AgMg2InSe4 [Cm] was studied in r2SCAN+rVV10 and r2SCAN, where its elastic stiffness constant C44 equals 13.1 GPa, its elastic stiffness constant C55 equals 15.5 GPa, its elastic stiffness constant C66 equals 11.8 GPa, its elastic stiffness constant C15 equals 5.5 GPa, its elastic stiffness constant C25 equals -0.3 GPa and its elastic stiffness constant C35 equals 1.0 GPa. Within r2SCAN, PdZnSr2O5 [Cmc21] is found to have a G-modulus of 43.0 GPa, a Young's modulus of 110 GPa, a Poisson's ratio of 0.28, a calculated density of 5.92 g/cm^3, a bulk modulus (K) of 78.5 GPa and an AU of 1.5. Within r2SCAN, GaPd6Ge [I-42m] is found to have a Ge 4s orbital occupancy per atom of 1.4, an occupied Ge 4s band centre relative to EF of -9.05 eV, a Ge 4p orbital occupancy per atom of 2.5 and an occupied Ge 4p band centre relative to EF of -4.40 eV. La2PdSn3 [Cm] was studied in r2SCAN (remark: metallic, and in good metals electrons carry most of the heat), where its Pugh's ratio B/G equals 2.42, its vl equals 3.74 km/s, its transverse wave speed cT equals 1.93 km/s, its average elastic wave velocity vm equals 2.16 km/s, its θ_Debye equals 215 K and its lower limit of lattice thermal conductivity equals 0.47 W m⁻¹ K⁻¹. CuLi2AsS4 [I-42m] was studied in MACE-MPA-0 (machine-learned potential), where its VRH shear modulus G equals 17.63 GPa, its VRH Young's modulus equals 45.92 GPa, its single-crystal elastic constant C11 equals 54.09 GPa, its single-crystal elastic constant C12 equals 35.10 GPa, its single-crystal elastic constant C13 equals 29.65 GPa and its single-crystal elastic constant C33 equals 52.63 GPa. Within r2SCAN with HSE06 band edges, nitrogen incorporated on the oxygen sublattice (N(O)) in DyRbO2 [R-3m] (under the most favorable growth conditions for the defect) is found to have a defect formation enthalpy with the Fermi energy at midgap of 2.24 eV. As measured, MgO (NaCl type, Fm-3m) has a formation enthalpy of -601.7 kJ/mol (298 K). Within r2SCAN, B4 MgO is found to have a ΔEf of -2.9 eV per atom. Within r2SCAN, La5MgZn6 [Immm] is found to have a μ0M of 0.024 T and a degree of spin polarisation at the Fermi energy of 4 %. Within r2SCAN, Ni5Mg2B2As [P4/mbm] is found to have a width of the hyperbolic region of 0.00 eV and a mean imaginary part of the interband dielectric function from 800 to 2500 nm of 44. Chlorine incorporated on the bromine sublattice (Cl(Br)) in TlScFr2Br6 [Fm-3m] (1/24 substitution) was studied in r2SCAN+rVV10+SOC, where its substitution energy equals -0.4 eV. Within r2SCAN, ZnBeTe2 [Pna21] is found to have a calculated density of 5.37 g/cm^3, a signed distance to the hull of all other phases (positive above) of 11 meV/atom and a cohesive energy of 2.95 eV per atom. Within r2SCAN, NaBrO4·H2O [C2/c] is found to have a dNN(H–O) of 0.97 Å, a dNN(Br–O) of 1.62 Å and a dNN(Na–O) of 2.36 Å. Within r2SCAN+U+rVV10, MnTiF6·6H2O [R-3] is found to have a dNN(O–H) of 0.97 Å, a dNN(H–F) of 1.75 Å, a dNN(Ti–F) of 1.87 Å and a dNN(Mn–O) of 2.17 Å. CuScGe [P-62m] was studied in r2SCAN + spin-orbit coupling (remark: The undoped crystal's own electrons and holes change the coefficient by 10 μV/K or more up to 10²¹ per cm³ at 300 K, up to 10²¹ at 600 K and up to 10²¹ at 900 K, and the second set's often at heavier doping and lower temperature too. Those values, of which some even have their sign reversed, hang on the overlap, and on giving electrons and holes the same relaxation time. r2SCAN can close a real gap. HSE06 gives these bands no gap), where its ratio of a-axis electrical conductivity to relaxation time at 300 K without doping equals 44 ×10¹⁸ per Ω m s, its ratio of a-axis electrical conductivity to relaxation time at 600 K without doping equals 44 ×10¹⁸ per Ω m s, its ratio of a-axis electrical conductivity to relaxation time at 900 K without doping equals 45 ×10¹⁸ per Ω m s, its conductivity-to-relaxation-time ratio (undoped, c direction, 300 K) equals 120 ×10¹⁸ per Ω m s, its conductivity-to-relaxation-time ratio (undoped, c direction, 600 K) equals 120 ×10¹⁸ per Ω m s and its conductivity-to-relaxation-time ratio (undoped, c direction, 900 K) equals 120 ×10¹⁸ per Ω m s. SnMg2O4 [C2/m] was studied in PBEsol, where its ΔEf equals -2.3 eV per atom. Within SOGGA, Ba8RhAu4 [R-3m] is found to have a DOS near EF (about ±0.4 eV) of 0.730 states/eV per atom. SrGeN2 [P21/c] was studied in r2SCAN, where its dNN(Ge–N) equals 1.83 Å and its dNN(Sr–N) equals 2.52 Å. Within r2SCAN+rVV10, C24H20N4 [I-42m] is found to have a mn* parallel to the (001) plane of 8.3 m_0 and an electron m* (∥ c) of 12 m_0. Within r2SCAN, the 99Ru Mössbauer spectrum of VFeRu2 [Fm-3m] is found to have a Ru IS vs. Ru metal of -0.06 mm/s and an e²qQ for Ru of 0.00 mm/s. tantalum dioxide (100) on top of c-BN(110) was studied in r2SCAN+rVV10 (remark: this method failed a lab check: work of separation), where its work of separation W_sep equals 1.60 J m⁻². Within r2SCAN+rVV10, GdHBrCl [P-3m1] is found to have a hole effective mass mh* in the (001) plane of 2.0 m_0 and a hole effective mass along [001] of 2.0 m_0. amorphous SiO2/largely crystalline HfO2 with a mixed oxide layer of 50% Al and 50% La was studied in r2SCAN with HSE06's opening (remark: a learned potential made the glass), where its calculated band gap of the slab equals 4.985 eV. ordered Hg0.5Zn0.5Se [Ibam] was studied in r2SCAN, where its calculated density equals 6.87 g/cm^3 and its cohesive energy equals 2.24 eV per atom. Within r2SCAN, Ni substituting for Fe (site 1 of 2) in Fe3O4 [Amm2] (1 in 18) is found to have a DOS near EF (about ±0.4 eV) of 0.254 states/eV per atom, a spin polarisation near the Fermi level of -1.41 %, a total magnetic moment per cell of 2 μ_B and a maximum site-projected spin moment of 3.909 μ_B. TaHf3C2N2 [Cmmm] was studied in PET-OMat-S (machine-learned potential), where its lowest zone-center optical phonon frequency (negative if imaginary) equals 74.58 cm-1. ReNaO4 [I41/a] was studied in r2SCAN + spin-orbit coupling, where its valence-band spin splitting equals 0.00 meV, its coefficient α of the SOC-induced valence-band spin splitting equals 0.00 eV Å, its SOC-induced conduction-band spin splitting equals 0.00 meV and its conduction band spin splitting parameter αc equals 0.00 eV Å. Within r2SCAN, EuGeF6 [Fm-3m] is found to have a magnetic moment at the Eu site of 6.75 μ_B. Within r2SCAN+rVV10, a (110) slab of ordered CdGe0.5Si0.5As2 [I-4] (As termination above CdSi, from the bulk band edges) is found to have a surface electron affinity χ of 4.5 eV. Within r2SCAN+rVV10, Sc3CF3 [R-3] is found to have a reflection dip wavelength λ_dip of 610 nm and a reflectivity at the dip of 18 %. PtGd [Pnma] was studied in r2SCAN, where its Fermi-level DOS including spin-orbit effects equals 0.53 per eV per atom. When ScSmO3 (Pnma) is measured, the static permittivity is 24 (capacitance at room temperature). Within RPBE, ScSmO3 [Pnma] is found to have an εs of 30. When SrO (Fm-3m) is measured, the band gap is 5.77 eV. Within GW (G₀W₀@r2SCAN), rocksalt SrO [Fm-3m] is found to have a calculated band gap Eg of 5.2 eV.